* MoNi9Zn2 in P4/mmm, No. 123: r²SCAN total magnetic moment per atom 0.0 Bohr magnetons per atom
* TlGaF6 in R-3, No. 148: r2SCAN+rVV10 total magnetic moment per atom 0.0 Bohr magnetons per atom
* MnC2O4·3H2O in Pcca: r2SCAN+U+rVV10 total magnetic moment per atom 0.0 Bohr magnetons per atom
* CaZrCu2 in P4/mmm, No. 123: r²SCAN total magnetic moment per atom 0.0 Bohr magnetons per atom
* CdIn2Se2S2 in P-42m, No. 111: r2SCAN+rVV10 total magnetic moment per atom 0.0 Bohr magnetons per atom
* Ti4V3 in P21/m: r²SCAN total magnetic moment per atom 0.0 Bohr magnetons per atom
* Y3AgO6 in P-1, No. 2: r²SCAN total magnetic moment per atom 0.0 Bohr magnetons per atom
* RuN2 in Pnnm: r²SCAN total magnetic moment per atom 0.0 Bohr magnetons per atom
* CsRb2PuF6 in P21/c: r2SCAN+U total magnetic moment per atom 0.5 Bohr magnetons per atom
* epsilon-hafnium dihydride in I4/mmm, No. 139: r²SCAN total magnetic moment per atom 0.0 Bohr magnetons per atom
* Sr2Ir3O9 in I23: r²SCAN total magnetic moment per atom 0.1 Bohr magnetons per atom
* Hf2Te11 in Amm2, No. 38: r2SCAN+D4 total magnetic moment per atom 0.0 Bohr magnetons per atom
* FeScO2Br2 in Pmm2, No. 25: r2SCAN+U+rVV10 total magnetic moment per atom 0.0 Bohr magnetons per atom
* LaMnSi2 in Cmcm, No. 63: GGA-PBEsol (remark: the magnetic order is undecided) total magnetic moment per atom 0.5 Bohr magnetons per atom; vs expt.: net moment 0.45 μB/atom (extrapolated to infinite field, at 4.2 K, by magnetic measurements, on a polycrystal)
* Rb3PuF6 in C2, No. 5: r²SCAN total magnetic moment per atom 0.5 Bohr magnetons per atom
* Er4Pt3Ga in Pmm2, No. 25: r²SCAN (remark: 4f moments left out) total magnetic moment per atom 0.0 Bohr magnetons per atom
* Ti2FeCo in P4/mmm, No. 123: DFT-LDA total magnetic moment per atom 0.0 Bohr magnetons per atom
* Bi2O2S (bismuth oxysulfide) in I4/mmm, No. 139: r2SCAN+rVV10 total magnetic moment per atom 0.0 Bohr magnetons per atom
* Ba4W3S7 in Fm-3m, No. 225: r²SCAN total magnetic moment per atom 0.0 Bohr magnetons per atom
* Hg2NpO4 in P-1, No. 2: r2SCAN+rVV10 total magnetic moment per atom 0.0 Bohr magnetons per atom
* LaCrCl2F4 in I4/mmm, No. 139, (001)-plane biaxial strain: +1%: DFT-LDA total magnetic moment per atom 0.4 Bohr magnetons per atom
* NiGaAlO4 in Imma: r2SCAN+U total magnetic moment per atom 0.0 Bohr magnetons per atom
* Cd2ZnGaSi2As5Se in P1, No. 1: HSEsol total magnetic moment per atom 0.0 Bohr magnetons per atom
* MnNi5Te in P4/mmm: r²SCAN total magnetic moment per atom 0.9 Bohr magnetons per atom
* MgGaF6 in Fm-3m: r²SCAN total magnetic moment per atom 0.1 Bohr magnetons per atom
* Ba3Fe3O8 in Amm2, No. 38: r2SCAN+U total magnetic moment per atom 0.3 Bohr magnetons per atom
* La3Si2 in P4/mbm: r2SCAN+rVV10 (remark: the magnetic order is undecided) total magnetic moment per atom 0.1 Bohr magnetons per atom
* Li3Eu2NbN4 in C2/c: r²SCAN total magnetic moment per atom 1.4 Bohr magnetons per atom
* HfZrO4 (HZO) in P2/c, No. 13: r²SCAN total magnetic moment per atom 0.0 Bohr magnetons per atom
* Mn6OF11 in Cm: r2SCAN+U total magnetic moment per atom 0.5 Bohr magnetons per atom
* La3Ti2O7 in I4/mmm, No. 139: r²SCAN total magnetic moment per atom 0.0 Bohr magnetons per atom
* BaIrF6 (barium hexafluoroiridate(IV)) in R-3m, No. 166, +3% uniaxial strain parallel to [11-20]: GGA-PBEsol total magnetic moment per atom 0.1 Bohr magnetons per atom